Simulation summary

According to GGA-PBE, Br2 K1 Rb1 (space group P4/mmm) has a volume per atom of 40.6 Å³ per atom.
According to GGA-PBE, NiAs-type VP has a volume per atom of 13.3 Å³ per atom. In experiments on it, the volume is 13.62 Å³/atom (diffraction).
At the LAK level, Ga1 N2 Y1 (space group P-4m2) shows a volume per atom of 15.1 Å³ per atom.
According to r²SCAN+rVV10, O5 Ta2 (space group Cmmm) has a volume per atom of 13.7 Å³ per atom. Experimentally, O5 Ta2 (Pmmm) has a volume of 12.73 Å³/atom (diffraction).
According to r²SCAN+rVV10, In1 N1 Zn1 (space group P4/nmm) has a volume per atom of 17.3 Å³ per atom.
According to r²SCAN, Cu1 Ga2 Rh1 (space group Cmme) has a volume per atom of 13.4 Å³ per atom.
According to SevenNet-0+D3(BJ) (machine-learned potential), Cd3In2GeO8 (space group Cm) (-1.5% biaxial strain in the (001) plane) has a volume per atom of 13.8 Å³ per atom.
According to GGA-PBE, Cr1 O4 Ti1 (space group I4$_1$md) has a volume per atom of 10.1 Å³ per atom.
At the r²SCAN level, MoRu2Be20 (space group Fd-3m) shows a volume per atom of 9.6 Å³ per atom.
According to WC, MgZnO2 (space group P4/mmm) (+1.6% biaxial strain in the (110) plane) has a volume per atom of 9.8 Å³ per atom.
According to r²SCAN+rVV10, Y2C2HCl (space group C2/m) has a volume per atom of 16.3 Å³ per atom.
At the r²SCAN level, Bi2 Ir1 Zr6 (space group P-62m) shows a volume per atom of 22.6 Å³ per atom.